Ni3Sn-type lanthanum trialuminide by optB86b-vdW => heat of formation -0.47 eV/atom [measured: formation enthalpy = -176 kJ/mol (powder, direct calorimetry)]
PtSn3SSe7 [No. 8] by r2SCAN+rVV10 => heat of formation -0.45 eV/atom
Pb2BaTe3 [No. 164] by HSE06 => heat of formation -0.97 eV/atom
trimolybdenum phosphide [No. 223] by HSE06 => heat of formation -0.18 eV/atom
AgPdHfMg [No. 216] by r2SCAN => heat of formation -0.37 eV/atom
KLu3F10 [Fm-3m] by r2SCAN0 => heat of formation -4.35 eV/atom
Al6Ga2Ni [No. 189] by r2SCAN => heat of formation -0.16 eV/atom
Hf2Ti4PdSb [Pm] by AM05 (remark: doubtful: it includes the strain energy of another functional's geometry) => heat of formation -0.36 eV/atom